Calculated properties

monoclinic Ca2AuZn (space group P2_1/m, no. 11) by DFT (r2SCAN) => volume per atom 26 Å^3/atom
orthorhombic Ni2CoTe4 (space group Imma, no. 74) by DFT (r2SCAN) => volume per atom 21 Å^3/atom
EuPd2Si2 (space group P4/nmm) by hybrid DFT (HSE06) => volume per atom 18 Å^3/atom
orthorhombic SmMnB4 (space group Cmmm, no. 65) by DFT (r2SCAN) => volume per atom 10 Å^3/atom [experimental value: SmMnB4 (Pbam): volume = 10.02 Å³/atom (diffraction)]
zircon-type ScVO4, under an applied pressure of 2 GPa by MACE-MPA-0 (machine-learned potential) => volume per atom 12 Å^3/atom [experimental value: ScVO4 (I41/amd) at ambient pressure: volume = 11.72 Å³/atom (diffraction)]
tetragonal NiAgPb4 (space group P4/mmm, no. 123) by MACE-MPA-0 (machine-learned potential) => volume per atom 27 Å^3/atom
monoclinic Fe3GeC (space group C2/c, no. 15) by DFT (r2SCAN) => volume per atom 11 Å^3/atom
tetragonal Sr2MgAu3As4 (space group P-4m2, no. 115) by DFT (r2SCAN) => volume per atom 22 Å^3/atom
rhombohedral Ca3HgO4 (space group R-3, no. 148) by DFT (r2SCAN) => volume per atom 14 Å^3/atom
trigonal Ga4In2PSb5 (space group P3m1, no. 156) by DFT (PBEsol) => volume per atom 29 Å^3/atom
cubic TiVN2 (space group Fd-3m, no. 227) by DFT (PBEsol) => volume per atom 9 Å^3/atom
rock salt ScSb by hybrid DFT (HSE06) => volume per atom 25 Å^3/atom [experimental value: volume = 25.05 Å³/atom (diffraction)]
orthorhombic ordered CuTe0.5S0.5 (space group Cmc2_1, no. 36) by AM05 => volume per atom 20 Å^3/atom
orthorhombic La3CuGe3 (space group Imm2, no. 44), biaxial ε∥ = -2%, (001) plane by DFT (PBEsol) => volume per atom 23 Å^3/atom
TiO2 (space group P3121) by DFT (r2SCAN) => volume per atom 18 Å^3/atom [experimental value: TiO2 (P42/mnm): volume = 10.41 Å³/atom (diffraction)]
orthorhombic Ag2HgSiS2Se2 (space group Fmm2, no. 42) by DFT-LDA => volume per atom 23 Å^3/atom